Simulation summary

According to r²SCAN, Ti2Pd6Pt [C2/m, monoclinic] has a shear modulus of 69.3 GPa, a Young's modulus of 186 GPa, a Poisson ratio of 0.34, a density of 11.5 g/cm³, a hydrostatic bulk modulus of 199 GPa and a universal anisotropy index of 1.3.
According to r²SCAN+rVV10, SnSbF5 [Pbcm, orthorhombic] has a shear modulus of 14.1 GPa, a Young's modulus of 36.0 GPa, a Poisson ratio of 0.27, a density of 5.02 g/cm³, a hydrostatic bulk modulus of 25.9 GPa and a universal anisotropy index of 1.1.
According to r²SCAN, Ti5NbAl6 [Immm, orthorhombic] has a shear modulus of 80.4 GPa, a Young's modulus of 197 GPa, a Poisson ratio of 0.23, a density of 4.23 g/cm³, a hydrostatic bulk modulus of 120 GPa and a universal anisotropy index of 0.99.
At the r²SCAN level, norsethite barium magnesium carbonate [R-3m, rhombohedral] shows a shear modulus of 36.9 GPa, a Young's modulus of 96.1 GPa, a Poisson ratio of 0.30, a density of 3.86 g/cm³, a hydrostatic bulk modulus of 73.7 GPa and a universal anisotropy index of 2.7. Measurements on BaMg(CO3)2 (R-3c) find a bulk modulus of 66.2 GPa (single crystal, single-crystal X-ray diffraction in a diamond-anvil cell). Measurements on BaMg(CO3)2 (norsethite, R32) find a density of 3.837 g/cm³ (single crystal, natural).